First-principles data

When rhombohedral CsAg₂Sb (R3̄m) is calculated with r2SCAN+rVV10, the energy above hull is 123 meV/atom, the cohesive energy is 2.67 eV/atom, the states at Fermi level is 0.14 per eV per atom, the unenhanced Sommerfeld coefficient is 1.32 mJ/(mol K²), the density is 5.97 g/cm³ and the formation energy with spin-orbit coupling is -0.186 eV/atom.

We ran PBEsol+DMFT on monoclinic NbNiPt (C2/c) (+1.5% isotropic strain within the (001) plane) and found that its electronic heat capacity coefficient γ is 6.300 mJ/(mol K²).

When monoclinic PaOBr₃ (C2/m) is calculated with r2SCAN+rVV10, the vibrational entropy (50 K) is 43.0 J/(mol K), the vibrational entropy (100 K) is 92.5 J/(mol K), the vibrational entropy (200 K) is 160.0 J/(mol K), the vibrational entropy (298 K) is 204.5 J/(mol K), the vibrational entropy (600 K) is 287.5 J/(mol K) and the vibrational entropy (1000 K) is 350.5 J/(mol K).

We ran DFT (r2SCAN) on rhombohedral HfZrInC (R3m) and found that its energy above hull is 21 meV/atom, its cohesive energy is 6.32 eV/atom, its states at Fermi level is 0.23 per eV per atom, its unenhanced Sommerfeld coefficient is 2.12 mJ/(mol K²), its density is 9.15 g/cm³ and its formation energy with spin-orbit coupling is -0.808 eV/atom.

We ran PBEsol+DMFT on tetragonal PdRh₃Ni₄As₂P₂ (I4mm) and found that its electronic heat capacity coefficient γ is 9.78 mJ/(mol K²).

When monoclinic K₂Os₃VO₁₂ (Cm) is calculated with DFT (r2SCAN), the energy above hull is 55 meV/atom, the cohesive energy is 5.16 eV/atom, the states at Fermi level is 0.19 per eV per atom, the unenhanced Sommerfeld coefficient is 8.1 mJ/(mol K²), the density is 5.78 g/cm³ and the formation energy with spin-orbit coupling is -1.566 eV/atom.

We ran r2SCAN+rVV10 on monoclinic YAlSe₃ (Pm) and found that its vibrational entropy (50 K) is 24.0 J/(mol K), its vibrational entropy (100 K) is 64.5 J/(mol K), its vibrational entropy (200 K) is 129.5 J/(mol K), its vibrational entropy (298 K) is 174.0 J/(mol K), its vibrational entropy (600 K) is 257.5 J/(mol K) and its vibrational entropy (1000 K) is 320.5 J/(mol K).

We ran DFT (r2SCAN) on monoclinic Cu₂NiSe₃ (Cc) and found that its energy above hull is 55 meV/atom, its cohesive energy is 3.56 eV/atom, its states at Fermi level is 0.63 per eV per atom, its unenhanced Sommerfeld coefficient is 8.94 mJ/(mol K²) and its density is 5.90 g/cm³.

When cubic Ni₆InGaN (F4̄3m) is calculated with PBEsol+DMFT, the electronic heat capacity coefficient γ is 13.545 mJ/(mol K²).

When cubic BaSrNb₂O₆ (Fm3̄m) is calculated with PBEsol+DMFT, the electronic heat capacity coefficient γ is 8.32 mJ/(mol K²).

When tetragonal ScZr₂Ru₅Si₂ (P4/mbm) is calculated with DFT (r2SCAN), the energy above hull is 11 meV/atom, the cohesive energy is 6.40 eV/atom, the states at Fermi level is 0.32 per eV per atom, the unenhanced Sommerfeld coefficient is 7.6 mJ/(mol K²) and the density is 8.41 g/cm³.

When hexagonal YZrPd₄Al₂ (P6̄m2) is calculated with DFT (r2SCAN), the energy above hull is 9 meV/atom, the cohesive energy is 5.07 eV/atom, the states at Fermi level is 0.62 per eV per atom, the unenhanced Sommerfeld coefficient is 11.68 mJ/(mol K²) and the density is 7.65 g/cm³.

When tetragonal EuBi₂O₄Br (P4/mmm) is calculated with DFT (r2SCAN), the vibrational entropy (50 K) is 29.6 J/(mol K), the vibrational entropy (100 K) is 80.8 J/(mol K), the vibrational entropy (200 K) is 166.4 J/(mol K), the vibrational entropy (298 K) is 231.2 J/(mol K), the vibrational entropy (600 K) is 360.0 J/(mol K) and the vibrational entropy (1000 K) is 459.2 J/(mol K).

When monoclinic Ag₆Te₂Se (C2/c) is calculated with r2SCAN+rVV10, the energy above hull is 67 meV/atom, the cohesive energy is 3.00 eV/atom, the states at Fermi level is 0.016 per eV per atom, the unenhanced Sommerfeld coefficient is 0.36 mJ/(mol K²), the density is 8.07 g/cm³ and the formation energy with spin-orbit coupling is -0.026 eV/atom.

When Ti2W3 (R-3m) (+1% biaxial strain in the (0001) plane) is calculated with PBEsol+DMFT, the electronic heat capacity coefficient γ is 16.285 mJ/(mol K²).

When Zr5Cr (C2/m) is calculated with DFT (r2SCAN), the energy above hull is 116 meV/atom, the cohesive energy is 5.21 eV/atom, the states at Fermi level is 1.31 per eV per atom, the unenhanced Sommerfeld coefficient is 18.54 mJ/(mol K²) and the density is 6.37 g/cm³.

We ran DFT (r2SCAN) on Sc2Co12P7 (P-6) and found that its energy above hull is 1 meV/atom, its cohesive energy is 4.95 eV/atom, its states at Fermi level is 0.35 per eV per atom, its unenhanced Sommerfeld coefficient is 17.6 mJ/(mol K²) and its density is 7.08 g/cm³.

When ScNiSn3 (Cmmm) is calculated with DFT (r2SCAN), the energy above hull is 115 meV/atom, the cohesive energy is 3.97 eV/atom, the states at Fermi level is 0.32 per eV per atom, the unenhanced Sommerfeld coefficient is 3.75 mJ/(mol K²), the density is 6.88 g/cm³ and the formation energy with spin-orbit coupling is -0.273 eV/atom.

We ran DFT (r2SCAN) on tetragonal MgNiRh₂ (P4/mmm) and found that its energy above hull is 70 meV/atom, its cohesive energy is 4.49 eV/atom, its states at Fermi level is 0.57 per eV per atom, its unenhanced Sommerfeld coefficient is 5.32 mJ/(mol K²) and its density is 9.00 g/cm³.

We ran DFT (r2SCAN) on tetragonal Zr₂NiRhCu₂In₂ (P4̄m2) and found that its energy above hull is 30 meV/atom, its cohesive energy is 4.70 eV/atom, its states at Fermi level is 0.62 per eV per atom, its unenhanced Sommerfeld coefficient is 11.68 mJ/(mol K²) and its density is 8.93 g/cm³.

We ran DFT (r2SCAN) on tetragonal Zr₂CoNi₃Si₄ (P4̄m2) and found that its energy above hull is 6 meV/atom, its cohesive energy is 5.69 eV/atom, its states at Fermi level is 0.30 per eV per atom, its unenhanced Sommerfeld coefficient is 7.0 mJ/(mol K²) and its density is 6.52 g/cm³.

When BaHf5Sn3 (Immm) is calculated with PET-MAD, harmonic, at constant volume, on a structure that the potential relaxed and DFT didn't, the harmonic heat capacity at 298 K by a learned potential is 219.6 J/(mol K).

When orthorhombic Gd₂CuO₄ (Cmce) is calculated with DFT (r2SCAN), the vibrational entropy (50 K) is 12.6 J/(mol K), the vibrational entropy (100 K) is 44.1 J/(mol K), the vibrational entropy (200 K) is 108.5 J/(mol K), the vibrational entropy (298 K) is 161.7 J/(mol K), the vibrational entropy (600 K) is 271.6 J/(mol K) and the vibrational entropy (1000 K) is 357.7 J/(mol K).

We ran DFT (r2SCAN) on Ag3O (P21/m) and found that its energy above hull is 49 meV/atom, its cohesive energy is 2.94 eV/atom, its states at Fermi level is 0.13 per eV per atom, its unenhanced Sommerfeld coefficient is 1.24 mJ/(mol K²) and its density is 9.36 g/cm³.

We ran r2SCAN+U on rhombohedral Ca₇NiIr₂O₁₂ (R32) and found that its isochoric heat capacity (50 K) is 64 J/(mol K), its isochoric heat capacity (100 K) is 202 J/(mol K), its isochoric heat capacity (200 K) is 374 J/(mol K), its isochoric heat capacity (298 K) is 451 J/(mol K), its isochoric heat capacity (600 K) is 519 J/(mol K) and its isochoric heat capacity (1000 K) is 539 J/(mol K).

When La6CN2F3 (C2/m) is calculated with DFT (r2SCAN), the energy above hull is 44 meV/atom, the cohesive energy is 5.70 eV/atom, the states at Fermi level is 0.36 per eV per atom, the unenhanced Sommerfeld coefficient is 10.2 mJ/(mol K²) and the density is 6.87 g/cm³.

We ran PBEsol+DMFT on hexagonal Mn₃Ge (P6₃/mmc) ([11̄00] axis strained uniaxially by +0.8%) and found that its electronic heat capacity coefficient γ is 79.04 mJ/(mol K²). Experiment gives unstrained Mn3Ge (phase not stated) a Sommerfeld coefficient of 22.48 mJ/(mol K²) (single crystal, fit over 2-15 K, low-temperature specific heat).

We ran DFT (r2SCAN) on Sm2Fe17H3 (R-3m) and found that its energy above hull is 126 meV/atom, its states at Fermi level is 0.49 per eV per atom, its unenhanced Sommerfeld coefficient is 25.3 mJ/(mol K²), its density is 7.72 g/cm³ and its net moment without 4f moments is 43.04 μB per formula unit.

We ran r2SCAN+DMFT at 600 K with a fixed double counting on CuAl2-type Cr₂B and found that its magnetic ions' share of the states at the poorer edge of the gap by DMFT, taken as 0 if there is no gap or a wide band sets it is 0.00 % and its electronic heat capacity coefficient by DMFT is 6.36 mJ/(mol K²). Measurements on Cr2B (Fddd) find a Sommerfeld coefficient of 11.1 mJ/(mol K²) (from 2 to 10 K, from the heat capacity, on a polycrystal).

When tetragonal HfNi₆Ga (P4/mmm) is calculated with DFT (r2SCAN), the energy above hull is 5 meV/atom, the cohesive energy is 5.02 eV/atom, the states at Fermi level is 0.55 per eV per atom, the unenhanced Sommerfeld coefficient is 10.40 mJ/(mol K²), the density is 10.55 g/cm³ and the formation energy with spin-orbit coupling is -0.387 eV/atom.

When Nb2PdS5 (C2/m) is calculated with DFT (r2SCAN), the energy above hull is 2 meV/atom, the cohesive energy is 5.00 eV/atom, the states at Fermi level is 0.26 per eV per atom, the unenhanced Sommerfeld coefficient is 4.80 mJ/(mol K²) and the density is 4.88 g/cm³. Experiment gives Nb2PdS5 (C2/m) a Sommerfeld coefficient of 41.752 mJ/(mol K²) (polycrystal, nominal composition, Pd content may deviate, low-temperature specific heat).

When AgZn2Te3 (Cc) is calculated with r2SCAN+rVV10, the energy above hull is 79 meV/atom, the cohesive energy is 2.64 eV/atom, the states at Fermi level is 0.44 per eV per atom, the unenhanced Sommerfeld coefficient is 6.18 mJ/(mol K²), the density is 5.98 g/cm³ and the formation energy with spin-orbit coupling is -0.298 eV/atom.